PtGaSn (F-43m); r2SCAN; distance to the convex hull 0.0 meV per atom; E_coh 4.47 eV/atom; electronic DOS g(EF) 0.30 per eV per atom; γ_bare 2.10 mJ/(mol K²); calculated density 10.62 g/cm³; DFT+SOC formation energy -0.526 eV/atom
trirutile MgSb₂O₆; r2SCAN; vibrational entropy S_vib at T = 50 K 4.5 J/(mol K); vibrational entropy S_vib at T = 100 K 25.2 J/(mol K); vibrational entropy S_vib at T = 200 K 82.8 J/(mol K); vibrational entropy S_vib at T = 298 K 138.6 J/(mol K); vibrational entropy S_vib at T = 600 K 267.3 J/(mol K); vibrational entropy S_vib at T = 1000 K 375.3 J/(mol K) [measured: standard entropy 139.3 J/(mol K) (bystromite (tetragonal), powder, 298 K, relaxation calorimetry)]
Hf₆InSn (Pm-3); r2SCAN; distance to the convex hull 43 meV per atom; E_coh 5.67 eV/atom; electronic DOS g(EF) 0.88 per eV per atom; γ_bare 16.56 mJ/(mol K²); calculated density 12.52 g/cm³; DFT+SOC formation energy -0.194 eV/atom
Sc₂GaAs (Cmcm); r2SCAN; distance to the convex hull 8 meV per atom; E_coh 4.57 eV/atom; electronic DOS g(EF) 0.43 per eV per atom; γ_bare 4.08 mJ/(mol K²); calculated density 4.78 g/cm³
Ca₂CuGa₃ (Pmm2); r2SCAN; distance to the convex hull 18 meV per atom; E_coh 3.24 eV/atom; electronic DOS g(EF) 0.40 per eV per atom; γ_bare 5.70 mJ/(mol K²); calculated density 4.65 g/cm³
Ag₂Al₃ (Immm); r2SCAN; distance to the convex hull 25 meV per atom; E_coh 3.31 eV/atom; electronic DOS g(EF) 0.33 per eV per atom; γ_bare 3.85 mJ/(mol K²); calculated density 6.03 g/cm³
CaAg₅Al₇ (Imm2); r2SCAN; distance to the convex hull 13 meV per atom; E_coh 3.35 eV/atom; electronic DOS g(EF) 0.24 per eV per atom; γ_bare 7.3 mJ/(mol K²); calculated density 5.55 g/cm³
MnZn6Ga2 (C2/m); r2SCAN; distance to the convex hull 58 meV per atom; E_coh 1.98 eV/atom; electronic DOS g(EF) 0.26 per eV per atom; γ_bare 5.58 mJ/(mol K²); calculated density 7.42 g/cm³